Computed values

We ran r²SCAN on Mg₃RuO₆ (space group R3̄) and found that its average frequency weighted by the Mg partial VDOS is 293 1/cm, its average frequency weighted by the Ru partial VDOS is 264 1/cm and its average frequency weighted by the O partial VDOS is 425 1/cm.
We ran r²SCAN on La2GeO4(CO3) (space group P-1) and found that its average frequency weighted by the La partial VDOS is 133 1/cm, its average frequency weighted by the Ge partial VDOS is 301 1/cm, its average frequency weighted by the C partial VDOS is 999 1/cm and its average frequency weighted by the O partial VDOS is 455 1/cm.
When CaCuSeF (space group P4/nmm) is calculated with r²SCAN, the average frequency weighted by the Ca partial VDOS is 190 1/cm, the average frequency weighted by the Cu partial VDOS is 94 1/cm, the average frequency weighted by the Se partial VDOS is 143 1/cm and the average frequency weighted by the F partial VDOS is 270 1/cm.
We ran r²SCAN on MgGa₂TeO₆ (space group C2/c) and found that its average frequency weighted by the Mg partial VDOS is 308 1/cm, its average frequency weighted by the Ga partial VDOS is 248 1/cm, its average frequency weighted by the Te partial VDOS is 181 1/cm and its average frequency weighted by the O partial VDOS is 452 1/cm.
When CaAs₂ (space group P2₁/m) is calculated with r²SCAN, the average frequency weighted by the Ca partial VDOS is 167 1/cm and the average frequency weighted by the As partial VDOS is 144 1/cm.
When Sr₂CaS₃ (space group Immm) is calculated with r²SCAN+rVV10, the average frequency weighted by the Sr partial VDOS is 128 1/cm, the average frequency weighted by the Ca partial VDOS is 172 1/cm and the average frequency weighted by the S partial VDOS is 208 1/cm.
When W₃Mo (space group P4/mmm) is calculated with r²SCAN, the average frequency weighted by the W partial VDOS is 158 1/cm and the average frequency weighted by the Mo partial VDOS is 218 1/cm.
When TlGeI₃ (space group Pnma) is calculated with r²SCAN+rVV10, the average frequency weighted by the Tl partial VDOS is 33 1/cm, the average frequency weighted by the Ge partial VDOS is 99 1/cm and the average frequency weighted by the I partial VDOS is 69 1/cm.
We ran r²SCAN on NaLi2Ba3H9 (space group P-3m1) and found that its average frequency weighted by the Na partial VDOS is 217 1/cm, its average frequency weighted by the Li partial VDOS is 345 1/cm, its average frequency weighted by the Ba partial VDOS is 85 1/cm and its average frequency weighted by the H partial VDOS is 759 1/cm.
We ran r²SCAN on Sn₄P₃ (space group R3̄m) and found that its average frequency weighted by the Sn partial VDOS is 96 1/cm and its average frequency weighted by the P partial VDOS is 214 1/cm.
When YAgW₂O₈ (space group P2/c) is calculated with r²SCAN, the average frequency weighted by the Ag partial VDOS is 96 1/cm, the average frequency weighted by the Y partial VDOS is 169 1/cm, the average frequency weighted by the W partial VDOS is 191 1/cm and the average frequency weighted by the O partial VDOS is 456 1/cm.
We ran r²SCAN on NdBi₂O₄Br (space group P4/mmm) and found that its average frequency weighted by the Nd partial VDOS is 141 1/cm, its average frequency weighted by the Bi partial VDOS is 110 1/cm, its average frequency weighted by the O partial VDOS is 379 1/cm and its average frequency weighted by the Br partial VDOS is 79 1/cm.
We ran r²SCAN on Fe₂CuGe₂ (space group Pmma) and found that its arithmetic mean of the phonon frequencies is 182 1/cm, its Debye characteristic temperature from the first moment of the phonon spectrum is 349 K, its largest phonon band gap is 0 1/cm, its zero-point energy correction is 33.8 meV atom⁻¹ and its constant-volume specific heat (Cv, 298 K) is 0.362 J g⁻¹ K⁻¹. In experiments on Fe2CuGe2 (Pmma), the Debye temperature is 385 K (orthorhombic Pmma, ceramic, calorimetric, low-temperature specific heat).